We ran GGA-PBEsol on Co<sub>3</sub>Si (space group #63) and found that its E<sub>f</sub> is -0.4 eV atom⁻¹.
When the (001) facet of CrThS<sub>3</sub> (space group #62) (11.7 Å film) is calculated with TM (remark: not the ground state), the surface ionization energy is 4.1 eV.
We ran HSE06, of the electrons alone, at long wavelengths on NbBi<sub>3</sub>O<sub>7</sub> (space group #2) and found that its birefringence δ is 0.075 and its refractive index is 2.353.
When the point defect V<sub>Hf</sub> (q = 0) (14-fold site) in Ga<sub>2</sub>RuHf<sub>6</sub> (space group #189) (27-atom cell) is calculated with SCAN, the electronic DOS in a window of about ±0.4 eV centered on the Fermi energy is 0.898 states/eV per atom.
When SrCaNCl (space group P63mc) is calculated with r2SCAN+D4, the V/N is 21 Å^3/atom.
We ran optB88-vdW on BaCaSb (space group P4/nmm) and found that its electronic DOS in a window of about ±0.4 eV centered on the Fermi energy is 1.159 states/eV per atom.
When RbKH2I4 (space group I422) (I422 order with 33% unlike pairs) is calculated with r2SCAN meta-GGA, the E<sub>f</sub> is -1.0 eV atom⁻¹.
We ran r2SCAN meta-GGA on metanatrolite (Al<sub>2</sub>Na<sub>2</sub>Si<sub>3</sub>O<sub>10</sub>) (space group #5) and found that its largest longitudinal component of the piezoelectric stress tensor in any direction is 0.25 C/m2, its maximum longitudinal piezoelectric strain coefficient is 4.9 pC/N, its highest shear-mode piezoelectric charge coefficient is 10.8 pC/N, its absolute hydrostatic piezoelectric constant d<sub>h</sub> is 1.2 pC/N, its maximum longitudinal piezoelectric voltage coefficient is 68.4 mV m/N and its highest thickness coupling coefficient k_t² is 1.1 %.
When C<sub>2</sub>HgN<sub>2</sub> (space group #122) (at 1.5 GPa) is calculated with r2SCAN+D3(BJ), the lattice parameter a is 9.301 Å, the c lattice constant is 8.402 Å, the calculated density is 4.617 g cm⁻³, the average nearest-neighbor distance is 1.328 Å, the minimum distance from Hg to its nearest neighbors is 2.025 Å and the maximum first-shell bond length around mercury is 2.025 Å. In the lab, C2HgN2 (I-42d) at ambient pressure shows a = 9.693, c = 8.896 Å (single crystal) and a density of 4 g/cm³ (given as specific gravity).
When a neutral N vacancy in Sc7Ti22TaW3N33 (space group Cm) (N-rich) is calculated with r2SCAN meta-GGA, the ΔE<sub>f</sub> is 0.4 eV.
When K2TeI6 (space group Fm-3m) is calculated with AM05, the CBM effective mass is 0.25 mₑ.
We ran r2SCAN meta-GGA on In<sub>3</sub>Ir<sub>2</sub>TiZr<sub>2</sub> (space group #38) and found that its bulk modulus B is 139 GPa.
We ran r2SCAN meta-GGA on Al<sub>2</sub>Ag<sub>3</sub>Sc (space group #194) and found that its real part of the dielectric function at 633 nm is -3.7 and its dielectric loss factor ε″ at 633 nm wavelength is 15.
When Sn<sub>2</sub>Ge<sub>2</sub>Se<sub>2</sub>STe (space group #6) is calculated with HSE06 hybrid DFT (remark: doubtful: it includes the strain energy of another functional's geometry), the excess enthalpy over a mechanical mixture of Pm Sn<sub>2</sub>Ge<sub>2</sub>Se<sub>3</sub>Te and Pm Sn<sub>2</sub>Ge<sub>2</sub>S<sub>3</sub>Te is -2.420 meV per atom.
We ran r2SCAN meta-GGA on TlLiS (space group #129) and found that its calculated min. direct gap is 1.643 eV.
We ran B3LYP on A-type praseodymium(III) oxide and found that its E<sub>f</sub> is -3.6 eV atom⁻¹. As measured, it has a formation enthalpy of -1810 kJ/mol (powder, 298.15 K, assessed solution calorimetry).
We ran r2SCAN+rVV10 on the orthorhombic BaPd(010)/cubic CdTe(110) interface and found that its shortest interatomic distance across the interface is 2.65 Å and its interfacial dipole energy is -2.26 eV.
When Bi<sub>2</sub>PbO<sub>4</sub> (space group #4) is calculated with optB86b-vdW, the V/N is 18 Å^3/atom.
When Rb2K3TlF6 (space group C2/m) is calculated with r2SCAN shifted to the HSE06 gap, the index of refraction at 589 nm for light polarized 21° from the c-axis is 1.55, the real part of the refractive index at 589 nm with the electric field 34° off the a axis is 1.55 and the n (E ∥ b, λ = 589 nm) is 1.56.
When Sc4InS2 (space group Cmcm) is calculated with r2SCAN meta-GGA, the total e–ph coupling constant is 0.37, the proportion of the total e-ph coupling strength λ carried by the three lowest-lying branches is 19 %, the T<sub>c</sub> is 0.17 K, the superconducting Tc from anisotropic theory is 0.19 K, the McMillan superconducting critical temperature is 0.20 K and the critical temperature T<sub>c</sub> estimated with the Allen–Dynes equation is 0.20 K.
We ran r2SCAN+U on K2NiF4-type NiPr<sub>2</sub>O<sub>4</sub> (remark: 4f levels left out) and found that its convex hull distance ΔE<sub>hull</sub> is 21 meV per atom, its calculated density is 7.29 g cm⁻³ and its net magnetic moment excluding 4f moments is 0.00 μB per formula unit.
We ran HSE06 with spin–orbit coupling on free holes in Ta<sub>2</sub>SrBa<sub>3</sub>O<sub>9</sub> (space group #164) and found that its highest power factor normalised by the relaxation time at 300 K is 31 ×10¹⁰ W/(m K² s), its highest power factor normalised by the relaxation time at 600 K is 44 ×10¹⁰ W/(m K² s) and its highest power factor normalised by the relaxation time at 900 K is 48 ×10¹⁰ W/(m K² s).
We ran r2SCAN+rVV10 on PdTe<sub>2</sub>/1L-phosphorene and found that its rigid work of separation is 0.340 J/m^2, its out-of-plane spacing between the 2D layer and the electrode is 3.34 Å, its WF of the contact is 4.80 eV and its change in vacuum level upon adsorption of the 2D material is -0.0200 eV.
When Y5ZrBi6 (space group C2/m) is calculated with r2SCAN+rVV10, the plasma frequency is 2.80 eV, the rms Fermi velocity ⟨v_F²⟩^(1/2) is 5.93 ×10⁵ m/s, the product of electrical resistivity ρ and carrier mean free path λ is 38.4 ×10⁻¹⁶ Ω m², the lowest plasma frequency ω<sub>p</sub> is 2.72 eV, the largest principal value of ω<sub>p</sub> is 2.92 eV and the ρλ along the most favorable axis is 34.9 ×10⁻¹⁶ Ω m².